Simulation summary

| Compound | Space group | experiment | Theory | Atomic volume [Å3/atom] |
|---|---|---|---|---|
| NaPS3 | R-3 | - | hybrid DFT (HSE06) | 19.3 |
| alpha-Zr | P63/mmc | volume 23.28 Å³/atom (diffraction) | DFT (PBEsol) | 22.5 |